- Al2BaGeS6 in No. 1: DFT (r2SCAN) electron DOS effective mass 2.8 m₀, N_C (300 K) 1.2e+20 per cm³, energy difference between the first and second conduction bands 0.07 eV, m_h* 2.1 m₀, hole density-of-states effective mass 3.3 m₀, effective density of states in the valence band at 300 K 1.5e+20 per cm³
- SnZnK2Se4 in No. 121: r²SCAN+rVV10 electron DOS effective mass 1.0 m₀, N_C (300 K) 2.5e+19 per cm³, energy difference between the first and second conduction bands 1.63 eV, m_h* 0.94 m₀, hole density-of-states effective mass 2.9 m₀, effective density of states in the valence band at 300 K 1.2e+20 per cm³
- SbPO2Cl6 in No. 14: r²SCAN+rVV10 electron DOS effective mass 2.0 m₀, N_C (300 K) 7e+19 per cm³, energy difference between the first and second conduction bands 0.02 eV, m_h* 6.3 m₀, hole density-of-states effective mass 7.0 m₀, effective density of states in the valence band at 300 K 4.7e+20 per cm³
- Ga2Cu2Te3S in No. 5: r²SCAN+rVV10 electron DOS effective mass 0.12 m₀, N_C (300 K) 1e+18 per cm³, energy difference between the first and second conduction bands 0.83 eV, m_h* 0.45 m₀, hole density-of-states effective mass 0.62 m₀, effective density of states in the valence band at 300 K 1.2e+19 per cm³
- HfTi2S6 in P-31m: r²SCAN+rVV10 electron DOS effective mass 2.1 m₀, N_C (300 K) 7.7e+19 per cm³, energy difference between the first and second conduction bands 0.22 eV, m_h* 0.56 m₀, hole density-of-states effective mass 2.9 m₀, effective density of states in the valence band at 300 K 1.2e+20 per cm³
- HoCs3F6 in No. 12: DFT (r2SCAN) electron DOS effective mass 0.49 m₀, N_C (300 K) 8.7e+18 per cm³, energy difference between the first and second conduction bands 1.39 eV, m_h* 7.7 m₀, hole density-of-states effective mass 8.5 m₀, effective density of states in the valence band at 300 K 6.2e+20 per cm³
- NaBaNpCl6 in P-31c: r²SCAN+rVV10 electron DOS effective mass 20 m₀, N_C (300 K) 2.3e+21 per cm³, spacing of the two lowest conduction bands in the spin channel of the CBM 0.00 eV, hole density-of-states effective mass 21 m₀, effective density of states in the valence band at 300 K 2.4e+21 per cm³, VB1–VB2 splitting in the spin channel of the VBM 0.00 eV
- GeS in No. 83: r²SCAN+rVV10 electron DOS effective mass 1.1 m₀, N_C (300 K) 2.9e+19 per cm³, energy difference between the first and second conduction bands 0.68 eV, m_h* 2.3 m₀, hole density-of-states effective mass 5.1 m₀, effective density of states in the valence band at 300 K 2.9e+20 per cm³; vs observed: GeS (orthorhombic layered, Pnma): hole mass 2.44 m_e (along c, 77 K, ARPES)
- double perovskite WCoBa2O6: r²SCAN+U electron DOS effective mass 2.3 m₀, N_C (300 K) 8.9e+19 per cm³, spacing of the two lowest conduction bands in the spin channel of the CBM 0.58 eV, m_h* 5.7 m₀, hole density-of-states effective mass 9.7 m₀, effective density of states in the valence band at 300 K 7.5e+20 per cm³
- C9H11BrN2O3 in No. 2: r²SCAN+rVV10 electron DOS effective mass 10 m₀, N_C (300 K) 7.9e+20 per cm³, energy difference between the first and second conduction bands 0.01 eV, m_h* 5.3 m₀, hole density-of-states effective mass 5.0 m₀, effective density of states in the valence band at 300 K 2.8e+20 per cm³
- V4Ba3S13 in No. 15: r²SCAN+rVV10 electron DOS effective mass 9.2 m₀, N_C (300 K) 7e+20 per cm³, energy difference between the first and second conduction bands 0.00 eV, m_h* 2.9 m₀, hole density-of-states effective mass 2.5 m₀, effective density of states in the valence band at 300 K 9.8e+19 per cm³
- ZrScAgSe4 in No. 74: r²SCAN+rVV10 electron DOS effective mass 0.30 m₀, N_C (300 K) 4.1e+18 per cm³, energy difference between the first and second conduction bands 0.13 eV, m_h* 0.48 m₀, hole density-of-states effective mass 0.60 m₀, effective density of states in the valence band at 300 K 1.2e+19 per cm³